- InGa2AlO6 [Pna21]: r2SCAN, harmonic, at constant volume harmonic heat capacity at 298 K by r2SCAN 181 J/(mol K)
- Mg2Pt4B [Cmmm]: r2SCAN meta-GGA energy above hull 71 meV/atom, cohesive energy 5.26 eV/atom, states at Fermi level 0.27 per eV per atom, unenhanced Sommerfeld coefficient 4.55 mJ/(mol K²), density 13.36 g/cm³, formation energy with spin-orbit coupling -0.605 eV/atom
- Sc4Ir2PtZn [R-3m]: r2SCAN meta-GGA energy above hull 12 meV/atom, cohesive energy 5.69 eV/atom, states at Fermi level 0.39 per eV per atom, unenhanced Sommerfeld coefficient 7.44 mJ/(mol K²), density 9.95 g/cm³, formation energy with spin-orbit coupling -0.991 eV/atom
- Ir2B [Fdd2]: r2SCAN meta-GGA energy above hull 86 meV/atom, cohesive energy 6.93 eV/atom, states at Fermi level 0.84 per eV per atom, unenhanced Sommerfeld coefficient 5.97 mJ/(mol K²), density 17.94 g/cm³, formation energy with spin-orbit coupling -0.101 eV/atom
- LiH [F-43m]: harmonic phonons in HSE06 (as a correction to r2SCAN's) ratio of the lowest phonon gap's upper edge to its lower (1 if there is no gap) by HSE06 1.85, zero-point energy by HSE06 118.0 meV per atom, vibrational entropy at 298 K by HSE06 20.8 J/(mol K), harmonic heat capacity at 298 K by HSE06 26.2 J/(mol K) [measured: LiH (Fm-3m): standard entropy = 20 J/(mol K) (298.15 K, evaluated compilation), heat capacity = 27.9 J/(mol K) (298.15 K)]
- Hf3PdAl3Si2 [P-62m]: r2SCAN meta-GGA energy above hull 93 meV/atom, cohesive energy 5.48 eV/atom, states at Fermi level 0.61 per eV per atom, unenhanced Sommerfeld coefficient 12.87 mJ/(mol K²), density 8.71 g/cm³, formation energy with spin-orbit coupling -0.672 eV/atom
- La2AgAu2 [P4/mbm]: r2SCAN meta-GGA energy above hull 25 meV/atom, cohesive energy 4.23 eV/atom, states at Fermi level 0.84 per eV per atom, unenhanced Sommerfeld coefficient 9.85 mJ/(mol K²), density 9.92 g/cm³, formation energy with spin-orbit coupling -0.736 eV/atom
- BeHgGe2As4 [I-4]: r2SCAN, harmonic, at constant volume harmonic heat capacity at 298 K by r2SCAN 181.6 J/(mol K)
- 42.9La2O3-50TiO2-7.1SiO2 glass (mol%): r2SCAN+rVV10 (remark: a learned potential made the glass) vibrational entropy at 300 K 2.68 k_B per atom, zero-point energy 62.4 meV/atom
- cubic Laves phase YCo2 [Fd-3m]: PBEsol+DMFT electronic heat capacity coefficient γ 11.799 mJ/(mol K²) [measured: Sommerfeld coefficient = 36.3 mJ/(mol K²)]
- Rb2AgCl3 [Pnma]: r2SCAN+rVV10 isochoric heat capacity (50 K) 78.6 J/(mol K), isochoric heat capacity (100 K) 120.6 J/(mol K), isochoric heat capacity (200 K) 141.0 J/(mol K), isochoric heat capacity (298 K) 145.8 J/(mol K), isochoric heat capacity (600 K) 148.8 J/(mol K), isochoric heat capacity (1000 K) 149.4 J/(mol K)
- KCe2S4 [Pnma]: r2SCAN+rVV10 energy above hull 21 meV/atom, cohesive energy 5.23 eV/atom, states at Fermi level 1.55 per eV per atom, unenhanced Sommerfeld coefficient 25.55 mJ/(mol K²), density 3.98 g/cm³